Simulation summary

TiPt4Al3 [P4/mmm]; GGA-PBEsol; lowest optical phonon at the zone centre (negative if imaginary): -55.95 cm⁻¹
SrMgGe [P-62m]; r²SCAN; field gradient Vzz (Sr): 5.43 ×10²¹ V/m²; field gradient's asymmetry (Sr): 0.17; quadrupole coupling size (Sr): 40.1 MHz; highest NQR line (Sr): 6.66 MHz; field gradient Vzz (Mg): -0.78 ×10²¹ V/m²; field gradient's asymmetry (Mg): 0.93
rubidium lanthanum erbium telluride (Rb3LaEr2Te6) [C2/m]; r2SCAN+rVV10; electron mass (along b): 0.47 m_e; electron mass (at 2° from a): 0.48 m_e; electron mass (at 2° from the normal to the ab plane): 0.71 m_e
ScVO4 [Cmcm], Si on V's site; HSE06; transition level above valence band (0/-1): 1.42 eV; transition level below conduction band (0/-1): 3.21 eV
strontium thulium sulfide (SrTm2S4) [Pnma]; r²SCAN; mean electron mass: 0.50 m_e
gallium vanadium oxide (GaV2O5) [C2/c]; r2SCAN+U; elastic constant (C11): 280 GPa; elastic constant (C12): 158 GPa; elastic constant (C13): 101 GPa; elastic constant (C22): 253 GPa; elastic constant (C23): 96.5 GPa; elastic constant (C33): 195 GPa
Be2HgZnS4 [Cm]; HSE06; theoretical smallest direct gap: 2.826 eV
Ca-Y-Au compound CaY3Au2 [Pmc21]; r²SCAN; states at the Fermi level: 0.85 per eV per atom
BaCaAu4 [P6/mmm]; r²SCAN; states at Fermi level with spin-orbit coupling: 0.29 per eV per atom
potassium neptunium titanium oxide (K2Np3TiO12) [R-3m]; r²SCAN; theoretical least direct gap: 1.69 eV; theoretical band gap with spin-orbit coupling: 1.34 eV
strontium copper molybdenum oxide (SrCu2Mo2O8) [P-1], spin-restricted; r2SCAN+U; energy of formation: -1.9 eV/atom
ScPO4 [P6422]; r²SCAN; r2SCAN gap without the coupling: 5.73 eV; vs experimental value: ScPO4 (I41/amd): band gap = 7.2 eV
La-Ni-Ga compound LaNi2Ga2 [Fddd]; r²SCAN; mean Bader charge (La): 1.47 e; mean Bader charge (Ni): -0.57 e; mean Bader charge (Ga): -0.16 e
La-Y-Mg-Au compound LaYMg2Au4 [R-3m]; r²SCAN; states at Fermi level with spin-orbit coupling: 0.52 per eV per atom
VSi4C5 [R3m]; MACE-MPA-0 (machine-learned potential); shear modulus (Hill average): 112.2 GPa; Young's modulus (Hill average): 283.6 GPa; elastic constant C11: 380.7 GPa; elastic constant C12: 123.4 GPa; elastic constant C13: 98.17 GPa; elastic constant C33: 403.1 GPa
rubidium manganese selenide (Rb2MnSe2) [Ibam]; GGA-PBEsol (remark: not the ground state); theoretical widest gap near the Fermi level: 0.932 eV; theoretical gap between filled and empty levels: 0.932 eV
Mg4B6O12Se [I-43m], at a temperature of 600 K; r²SCAN; cubic forces at classical thermal displacements percent of harmonic: 16; four phonon percent of heat carrying phonons scattering: 7; tunnelling percent of conductivity: 14
magnesium zinc telluride (MgZn4Te5) [I-4]; GGA-PBEsol; mean electronic relative permittivity: 8.225; long-wavelength refractive index (mean over directions): 2.868; birefringence (extraordinary less ordinary index): -0.002
cesium iron bromide (Cs2Fe2Br7) [Cm]; r2SCAN+U+rVV10; energy above hull: 87 meV/atom; density: 3.72 g/cm³
Ti-Ga compound Ti5Ga [Cmmm]; r²SCAN (remark: doubtful: it includes the strain energy of another functional's geometry); energy of formation: -0.2 eV/atom
Ta-Nb-Co compound Ta2NbCo9 [R-3m]; r²SCAN; resistivity times mean free path along worst axis: 20.5 ×10⁻¹⁶ Ω m²; spin polarisation of current: -11 %
tantalum palladium sulfide (Ta2PdS6) [C2/m]; r2SCAN+rVV10; mean Bader charge (Pd): 0.30 e; mean Bader charge (Ta): 2.11 e; mean Bader charge (S): -0.76 e
Ba-Au-Ga compound Ba2Au5Ga4 [Fmmm]; r²SCAN; unscreened plasma energy of free electrons: 4.43 eV; least unscreened plasma energy over polarisations: 3.38 eV; lowest plasmon: 9.45 eV; plasmonic quality −ε1/ε2 at 633 nm: 0.46; sunlight absorbed by an opaque piece: 36 %; daylight through a 10 nm film: 29 %
cubic Nb3Ge(100) on orthorhombic CaAg(001); r2SCAN+rVV10; work of separation: 2.14 J/m²; shortest distance across: 2.64 Å; contact potential: 0.85 eV
Y-Mg-Ga compound YMgGa3 [Cmcm]; r²SCAN; shear modulus: 45.4 GPa; Young's modulus: 112 GPa; Poisson ratio: 0.23; density: 5.21 g/cm³; hydrostatic bulk modulus: 68.3 GPa; universal anisotropy index: 0.31
Ba-Ir-In compound BaIr4In6 [I-42m]; r²SCAN; bulk modulus: 110 GPa
SbOF [Pnma]; r2SCAN+rVV10; field gradient Vzz (Sb): -39.7 ×10²¹ V/m²; field gradient's asymmetry (Sb): 0.30; quadrupole coupling size (Sb): 521 MHz; highest NQR line (Sb): 154 MHz; field gradient Vzz (O): -7.43 ×10²¹ V/m²; field gradient's asymmetry (O): 0.61
Nb5C2N3 [P-6m2]; OFR2; density of states within about 0.2 eV of the Fermi level: 0.447 states/eV per atom
actinium nickel arsenide (AcNi2As2) [Imm2], (201)-oriented surface, spin-restricted; r²SCAN; surface energy: 0.9 J/m2
Mg-Ti-Fe-Ga compound MgTi2Fe8Ga [R3m]; r²SCAN; plasma frequency: 3.40 eV; rms Fermi velocity: 3.22 ×10⁵ m/s; resistivity times mean free path: 15.6 ×10⁻¹⁶ Ω m²; lowest plasma frequency: 3.36 eV; highest plasma frequency: 3.42 eV; resistivity times mean free path along best axis: 15.3 ×10⁻¹⁶ Ω m²
NaLiGeBr4 [Imma]; r2SCAN+rVV10; energy above hull: 28 meV/atom; cohesive energy: 3.04 eV/atom; density: 3.65 g/cm³
sodium titanium fluoride (NaTiF4) [Pbcn], at a temperature of 300 K; r2SCAN+U; median speed (heat carriers along the worst direction): 1.6 km/s; median lifetime (heat carriers along the worst direction): 3.1 ps